DFT results

r2SCAN+rVV10 predicts that Cl6 Er1 K3 (space group P2₁/c) has a 3p orbital population per K atom (occupied states) of 6.0, a VBM-referenced center of mass of the occupied K 3p partial DOS of -11.12 eV, a 5d orbital population per Er atom (occupied states) of 1.7, a 3p orbital population per Cl atom (occupied states) of 5.6 and a VBM-referenced center of mass of the occupied Cl 3p partial DOS of -1.01 eV.
r2SCAN+rVV10 gives a Se dopant on a Ru site in Ca2 O7 Ru2 (space group I4₁/amd) (site fraction 1/8) an electronic density of states near the Fermi level (within about 0.4 eV) of 0.577 states/eV per atom.
DFT-r2SCAN gives BaSr2RhIn (space group P4/mmm) a principal component of the electric field gradient at the strontium site of -9.72 ×10²¹ V/m², a η of the EFG at Sr of 0.09, an abs(C_Q) for Sr of 71.7 MHz, a highest pure quadrupole resonance frequency of strontium of 11.9 MHz and a principal component of the electric field gradient at the rhodium site of -13.9 ×10²¹ V/m².
r2SCAN+rVV10 predicts that Br8 Cs1 H2 Tc1 (space group P1̄) has a conduction-band effective mass of 2.10 m0.
DFT-r2SCAN predicts that Al3 Ga2 Zn2(100) surface (space group C2/m) (17.1 Å slab) has a vacuum work function of 4.27 eV.
DFT-r2SCAN gives Fe3 Se4 (space group P1̄) a magnetic polarization J of 0.30 T and a Fermi-level spin polarization of -29 %. As measured, Fe3 Se4 (monoclinic, NiAs type with ordered vacancies, C2/m) has a saturation magnetisation of 0.101 T (single crystal, 90 K, torque).
HSE06 + SOC predicts that holes in Au3 Nb1 Se2 Te2 (space group Cmm2) has a thermopower S with 1e+18 carriers/cm³ at 900 K of 559 μV/K, a thermopower S with 1e+19 carriers/cm³ at 900 K of 366 μV/K, a thermopower S with 1e+20 carriers/cm³ at 900 K of 204 μV/K and a thermopower S with 1e+21 carriers/cm³ at 900 K of 108 μV/K.
DFT-r2SCAN gives Ga1 O8 Rb1 Si3 (space group P1̄) a calculated band gap of 5.32 eV.
DFT-r2SCAN predicts that rutile-type TaO₂ has a unit-cell parameter a of 4.961 Å, a unit-cell parameter c of 2.856 Å, a calculated density of 10.06 g/cm^3 and an average nearest-neighbor distance of 2.004 Å. In experiments on it, a = 4.709, c = 3.065 Å (tetragonal) and the density is 10 g/cm³ (tetragonal, 298 K).
DFT-r2SCAN predicts that CaMgAg4Al2 (space group R-3m) has a real part of the dielectric function at 633 nm of -14 and a dielectric loss factor ε″ at 633 nm wavelength of 10.
vdW-DF2 predicts that Cs1 Sb1 Se2 (space group P2₁/c) has an average volume per atom of 40.5 A^3/atom. In experiments on it, the volume is 35.65 Å³/atom (diffraction).
r2SCAN+U predicts that F1 Mn1 O3 Sr2 (space group P4/nmm) has a single-axis rms displacement u_rms (Sr, 0 K) of 0.039 Å, a single-axis rms displacement u_rms (Mn, 0 K) of 0.036 Å, a single-axis rms displacement u_rms (O, 0 K) of 0.059 Å and a single-axis rms displacement u_rms (F, 0 K) of 0.076 Å.
r2SCAN+rVV10 predicts that Sm(NO3)3·6H2O (space group P-1) has a modulus of rigidity (G) of 6.9 GPa, a Young modulus of 18.7 GPa, a Poisson's ratio of 0.36, a calculated density of 2.52 g/cm^3, an incompressibility K of 19.9 GPa and an elastic anisotropy index Aᵁ of 3.0. In experiments on it, the density is 2.375 g/cm³.
SOGGA gives a neutral O interstitial defect in Ag4 Cu3 (space group I4mm) (Ag-rich limit, 35-atom supercell) (remark: doubtful: it includes the strain energy of another functional's geometry) a formation energy of -0.56 eV.
DFT-r2SCAN predicts that O10 Sr4 Zr3 (space group Pbca) has a compression modulus of 144 GPa.
r2SCAN+U and HSE06 predicts that Mn2TiO4 (space group P4322) has an optical dielectric constant of 4.57, an ionic permittivity of 14.5, an index of refraction (n) of 2.14, a Δn of 0.007, a sub-bandgap reflectance of 0.132 and an α_el of 10.6 Å³ per formula unit.
r2SCAN+rVV10 gives C₁₁H₂₀Cl₃GaN₂ (space group P1̄) a principal component of the electric field gradient at the gallium site of -7.36 ×10²¹ V/m², a η of the EFG at Ga of 0.22, an abs(C_Q) for Ga of 30.4 MHz and a highest pure quadrupole resonance frequency of gallium of 15.3 MHz.
DFT-r2SCAN gives aragonite-type NdBO₃ a m_h* (∥ b) of 0.79 m0, a hole eff. mass (c direction) of 0.96 m0 and a m_h* along a of 22 m0.
WC gives Co1 H6 Y1 (space group R3̄m) a harmonic mean of the directional hole effective masses of 0.354 m0.
DFT-r2SCAN predicts that Nb2 O12 Sr6 Zn1 (space group C2/m) has an electron effective mass along [010] of 0.59 m0 and an electron m* (∥ a) of 0.97 m0.
r2SCAN+rVV10 shifted to the HSE06 gap predicts that C₁₆H₁₂N₂NiO₈S₄ (space group P1̄) has a refractive index extrapolated to infinite wavelength of 1.93, an optical dielectric constant of 3.72, a n at 589 nm of 2.06, a long-wavelength refractive-index anisotropy of 0.673, a refractive-index anisotropy at 589 nm of 0.887 and a direct-transition absorption onset at α = 1 × 10⁴ cm⁻¹ of 2.74 eV.
DFT-r2SCAN gives TmFeO3 (space group Pnma) a compression modulus of 199 GPa.
DFT-r2SCAN gives Cr3 Ir5 (space group Cmmm) an average volume per atom of 13.7 A^3/atom.
DFT-HSE06 predicts that Hf1 Ni1 Si4 Ta2 (space group Pmm2) (external pressure of 3 GPa) has an average volume per atom of 14.8 A^3/atom.